First-principles data

Si2As2O [No. 36]; DFT-PBEsol; hole conductivity effective mass (directional harmonic mean): 0.601 mₑ; isotropic shear modulus μ (Hill approximation): 29.86 GPa; Young's modulus (Voigt–Reuss–Hill average): 68.32 GPa; Poisson's ratio from the Hill-averaged bulk and shear moduli: 0.144; longitudinal sound speed in the polycrystalline material: 4.385 km s⁻¹
PtNa2Te2 [No. 71]; r2SCAN+rVV10; average volume per atom: 27.3 Å^3/atom
CuIrMoW [No. 25]; DFT-PBE; average volume per atom: 14.6 Å^3/atom
Mn2SrLi2N2 [No. 141]; DFT-r2SCAN; average volume per atom: 14.3 Å^3/atom
GaP, at 4 GPa; DFT-PBE; average volume per atom: 20.0 Å^3/atom [experimental value: GaP (F-43m) at ambient pressure: volume = 20.24 Å³/atom (diffraction)]
FeLiO3 [No. 70]; r2SCAN+U; calculated min. direct gap: 1.62 eV
MnNaK2F6 [No. 139]; r2SCAN+U; average volume per atom: 14.2 Å^3/atom
TlP2N3F2 [Fdd2], temperature: 300; DFT-r2SCAN; highest principal lattice thermal conductivity (LTC) at 300 K from an r2SCAN phonon BTE calculation: 2.67 W/(m K); lattice contribution to the thermal conductivity at 300 K (directional average, single isotope per element, r2SCAN + BTE): 2.41 W/(m K); four-phonon contribution to the total scattering rate of heat-carrying phonons at 300 K (BTE, r2SCAN): 15 %; phonon mean free path at 50% cumulative lattice thermal conductivity at 300 K (BTE, r2SCAN): 5.1 nm
InLiS2 [No. 156]; DFT (LDA); E_form: -0.99 eV per atom
Sr2BaBr5Cl [No. 156]; DFT-r2SCAN; E_form: -2.52 eV per atom
Na2MnSn [P6/mmm]; DFT-r2SCAN; theoretical density: 2.55 g/cm3; E_compound − E_competing phases: 320 meV/atom; E_coh: 2.03 eV per atom
Al3Cu2AsSe4 [No. 115]; DFT-r2SCAN; theoretical density: 4.55 g/cm3; E_coh: 3.87 eV per atom